Computed values

Calculations on zinc-blende MnN with OFR2 yield a volume of 9.8 Å³/atom.
With EAM (force field), we obtain for Fe3CoPt4 (P4/mmm) a volume of 12.8 Å³/atom.
With PET-OMat-S (machine-learned potential), we obtain for GaNbO₄ (C2/m, no. 12) ([100] axis strained uniaxially by +1.5%) a volume of 13.1 Å³/atom. As measured, unstrained GaNbO4 (C2) has a volume of 12.59 Å³/atom (diffraction).
Calculations on Y₄SnN₃ (P6₃/mmc, no. 194) with r2SCAN meta-GGA yield a volume of 17.6 Å³/atom.
With r2SCAN meta-GGA, we obtain for AlNi2In (P63/mmc) a volume of 14.1 Å³/atom.
Calculations on RbLaTeSe (R3m) with r2SCAN+rVV10 yield a volume of 36.9 Å³/atom.
Calculations on CaAlSi2 (Pnma) with r2SCAN meta-GGA yield a volume of 19.6 Å³/atom.
With r2SCAN+rVV10, we obtain for PaHICl (R3m, no. 160) a volume of 24.0 Å³/atom.